DFT results

formula & symmetry & system & method & result & lab value \\
\hline
NaLi$_{2}$MoF$_{6}$ & R3 & start: HSE06 & spin-polarised G0W0@HSE06 & onset of empty d states above E$_{C}$ in HSE06-based G0W0 0.00 eV & - \\
LaNiSn$_{3}$ & I4mm & nonmagnetic calculation & r²SCAN & theoretical band gap 0.00 eV & - \\
Ti$_{6}$IrSb & Pm-3 & - & r²SCAN & ρ$_{calc}$ 7.55 g/cc; energy above the convex hull of competing phases 16 meV atom⁻¹; crystal binding energy relative to isolated atoms 5.23 eV atom⁻¹; density of states at the Fermi energy 1.18 per eV per atom & - \\
cubic sodium chlorate & - & - & r²SCAN & mean atomic volume 14.0 Å³ per atom & volume 14.12 Å³/atom (diffraction) \\
CsNb9S18 & P-6m2 & - & r²SCAN & formation energy from the elements -1.28 eV atom⁻¹ & - \\
rock-salt yttrium antimonide & - & nonmagnetic calculation & GGA-PBE & formation energy from the elements -1.18 eV atom⁻¹ & YSb (NaCl type, Fm-3m): formation enthalpy -50 kcal/mol \\
ordered RbI$_{0.25}$Br$_{0.75}$ & Pm-3m & - & GGA-PBEsol & ρ$_{calc}$ 3.465 g/cc; mean nearest-neighbour (NN) spacing 3.488 Å; unit-cell parameter a 6.976 Å; average distance d$_{avg}$ from I to the 6 nearest atoms 3.488 Å; average distance d$_{avg}$ from Br to the 6 nearest atoms 3.488 Å & - \\
CsNiInF$_{6}$ & F-43m & - & r²SCAN+U & theoretical direct gap E$_{g}$^dir 4.69 eV & - \\
As4OS3·H2O & P1 & - & r²SCAN+D4 & formation energy from the elements -0.53 eV atom⁻¹ & - \\
AgZn$_{2}$GaTe$_{4}$ & I-4 & - & r²SCAN+rVV10 & theoretical band gap 0.88 eV & - \\
wurtzite aluminum nitride & P6$_{3}$mc & external pressure of 15 GPa & AM05 & mean atomic volume 9.8 Å³ per atom & AlN (P63mc) at ambient pressure: volume 10.43 Å³/atom (diffraction) \\
LiZnSb & P4/nmm & - & GGA-PBEsol & theoretical band gap 0.00 eV & - \\
K$_{3}$Ba & Fm-3m & - & GGA-PBEsol & formation energy from the elements 0.14 eV atom⁻¹ & - \\
Ni$_{2}$In$_{3}$ & P-3m1 & - & a learned potential, at 300 K with vibrations, on a structure that the potential relaxed and DFT didn't & finite-temperature volume V at 300 K (MLIP, vibrations included) 17.62 Å³ per atom & volume 17.65 Å³/atom (diffraction) \\
NaNi3O6 & Cm & - & r²SCAN+rVV10 & ρ$_{calc}$ 4.35 g/cc; energy above the convex hull of competing phases 11 meV atom⁻¹; crystal binding energy relative to isolated atoms 4.49 eV atom⁻¹ & - \\
Lu$_{3}$Ru$_{11}$B$_{4}$ & P6/mmm & - & r²SCAN & ρ$_{calc}$ 10.95 g/cc; crystal binding energy relative to isolated atoms 6.22 eV atom⁻¹; density of states at the Fermi energy 0.70 per eV per atom & - \\
ZrNbCN & I41md & - & PET-OMat-S (machine-learned potential) & mean atomic volume 11.9 Å³ per atom & - \\
Ge$_{2}$O & P-3m1 & - & GGA-PBEsol & ρ$_{calc}$ 6.338 g/cc; mean nearest-neighbour (NN) spacing 2.290 Å; unit-cell parameter a 2.906 Å; c 5.778 Å; average of the 3 shortest interatomic distances from the Ge site 2.290 Å & - \\
Lu$_{3}$AlO$_{6}$ & R-3 & - & HSE06 & mean atomic volume 12.4 Å³ per atom & - \\
CrB-type calcium monosilicide & Cmcm & - & revTPSS & density of states N(E) averaged over approximately E$_{F}$ ± 0.2 eV 0.453 states/eV per atom & - \\
fluorite-type AuIn$_{2}$ & - & +1.6% biaxial strain parallel to (001) & GGA-PBEsol & density of states N(E) averaged over approximately E$_{F}$ ± 0.2 eV 0.348 states/eV per atom; mean carrier speed at the Fermi energy 11.39 10⁵ m/s; ħω_p (directional average) 7.347 eV; intraband plasma energy for polarisation parallel to the basal plane 7.434 eV; intraband plasma frequency ω$_{p}$ (E ∥ c) 7.169 eV; (ρλ)_avg over directions 11.22 10⁻¹⁶ Ω m² & - \\
cubic cesium germanium bromide & - & using the CsCdBr$_{3}$ cell parameters & HSE06@PBE & theoretical band gap 0.86 eV & - \\
BaSn$_{2}$Ge & Cmcm & - & r²SCAN & net spin moment 0.00 μB per atom & - \\
CaMg$_{2}$Sb$_{2}$ & P-3m1 & - & PBE0@PBE & theoretical smallest direct gap 2.606 eV & - \\